DFT results

hexagonal ordered W0.5Mo0.5TeSe in P-6m2 was studied in HSE06, where its calculated energy gap equals 1.11 eV. hexagonal U2OsAl3 in P63/mmc was studied in r2SCAN, where its calculated energy gap equals 0.00 eV. Within r2SCAN+rVV10, monoclinic SrSiN2 in P21/c is found to have a calculated energy gap of 3.33 eV. As measured, SrSiN2 (P21/c) has an optical gap of 4.2 eV (roughly, at an unstated temperature). Within HSE06, monoclinic Na2PdO3 in C2/m is found to have a calculated energy gap of 2.75 eV. tetragonal Sr4SbBiO in I4mm was studied in r2SCAN0+SOC, where its calculated energy gap equals 2.05 eV. The (10-10) face of hexagonal Y3PdIn2Al3 in P-62m (6.2 Å film) was studied in HISS, where its calculated energy gap equals 0.00 eV. orthorhombic Ba2FeS3 in Pnma was studied in HSE06, where its calculated energy gap equals 2.46 eV. tetragonal BeCd2S2Se in I4mm was studied in vdW-DF3-opt2, where its calculated energy gap equals 0.00 eV. cubic CuCoP in F-43m was studied in HSE06, where its calculated energy gap equals 0.00 eV. Within GW (G0W0 from r2SCAN), triclinic Y2SiO4(CO3) in P-1 is found to have a calculated energy gap of 8.14 eV. cubic K3BiTe4 in I-43m (on the lattice of K3SbTe4) was studied in SCAN+rVV10, where its calculated energy gap equals 0.00 eV. Within QSGW, rhombohedral Al2PbZrO6 in R3 is found to have a calculated energy gap of 5.46 eV. trigonal ZnRhTeO6 in P-31c was studied in HSE06, where its calculated energy gap equals 0.69 eV. Within an optimally tuned hybrid with spin-orbit coupling, orthorhombic Cs2LiAlAs2 in Ibam is found to have a calculated energy gap of 2.48 eV. A (110) thin film of Sc5GeS4 (about 12 Å thick ({210} on the underlying cubic axes), with Lu for the outermost Sc) was studied in HSEsol+SOC, where its calculated energy gap equals 0.00 eV. MgMnSe2 in P-4m2 (at 6 GPa) was studied in PBEsol, where its calculated energy gap equals 0.36 eV. Within r2SCAN, orthorhombic germanium diarsenide (GeAs2) in Pmc21 is found to have a calculated energy gap of 1.43 eV. Experiment gives GeAs2 (Pbam) a band gap of 1.06 eV. CuAlSeS in Cc was studied in DD-RSH-CAM with spin-orbit coupling, where its calculated energy gap equals 3.48 eV. Within DD-r2SCANH, monoclinic ordered ZrTa0.5Nb0.5O4F in P2 is found to have a calculated energy gap of 5.84 eV. rhombohedral Zr2WTi2C5 in R3m (-1% uniaxial strain along [0001]) was studied in revTPSS, where its calculated energy gap equals 0.00 eV. La2NbVO8 in I-4m2 was studied in PBEsol+U, where its calculated energy gap equals 3.51 eV. Within PBEsol+DMFT, rhombohedral tricobalt carbide (Co3C) in R-3c is found to have a calculated energy gap of 0.00 eV. monoclinic Ru3Cu2Al5 in P2/m was studied in HSE06, where its calculated energy gap equals 0.00 eV. Within r2SCAN, rhombohedral Mn4Cr3Se8 in R-3m is found to have a calculated energy gap of 0.00 eV. Within HSE06, monoclinic Cd2P3Cl in C2/c is found to have a calculated energy gap of 1.91 eV. As measured, Cd2P3Cl (C2/c) has a band gap of 1.87 eV (powder). Within r2SCAN+rVV10, monoclinic TaNi5 in C2/m is found to have a calculated energy gap of 0.00 eV. monoclinic Sn2Ge3O8 in C2/m (on the lattice of Zn2Ge3O8) was studied in LDA, where its calculated energy gap equals 1.45 eV. Ag2CaSnS4 in I-42m was studied in HSE06, where its calculated energy gap equals 2.17 eV. Within PBEsol, monoclinic SrSbH in P21/m is found to have a calculated energy gap of 0.00 eV. Within HSEsol+SOC, monoclinic SrCaMgTeO6 in Cm is found to have a calculated energy gap of 5.10 eV. Within HSE06, monoclinic Na3Bi2PuTe6 in C2/m is found to have a calculated energy gap of 2.07 eV. Within HSE06, Ag5Li3 in P4/mmm (-0.5% biaxial strain in the (110) plane) is found to have a calculated energy gap of 0.00 eV.